Compound & Symmetry & System & experiment & Functional & Average volume per atom [Å³ per atom] \\
\hline
MoSi$_2$C$_3$ & P6$_3$mc & - & - & r²SCAN & 11.2 \\
δ-MoN & P63mc & - & volume 10.01 Å³/atom (diffraction) & HSE06 & 9.8 \\
La2SiO5 & C2/c & -1.5% biaxial strain in the (001) plane & - & r²SCAN & 15.9 \\
CuIr$_2$Ca$_8$ & Cm & - & - & r²SCAN & 29.5 \\
antiperovskite La3AlN & Pm-3m & - & - & r²SCAN & 26.5 \\
beta-lead orthophosphate & R$\bar{3}$m & - & Pb3(PO4)2 (C2/c): volume 13.72 Å³/atom (diffraction) & r²SCAN+rVV10 & 13.3 \\
SnIn$_7$Sr$_2$ & P$\bar{4}$m2 & - & - & r²SCAN & 29.7 \\
NbTa$_3$N$_6$ & P6$_3$/mcm & - & - & r²SCAN+rVV10 & 12.0 \\